DFT results

compound & symmetry & functional & volume per atom [A^3/atom] & measured \\
\hline
Rh$_{5}$Pt$_{7}$ & C2/m, monoclinic & DFT-r2SCAN & 15 & - \\
ordered Ga$_{0.6}$In$_{0.4}$As$_{0.8}$Sb$_{0.2}$ & Cm, monoclinic & HISS & 26 & - \\
Ti$_{10}$Ga$_{3}$Sb$_{3}$ & P-62m, hexagonal & DFT-r2SCAN & 18 & - \\
antifluorite Na2Se & Fm-3m & DFT-r2SCAN & 26 & volume = 26.31 Å³/atom (diffraction) \\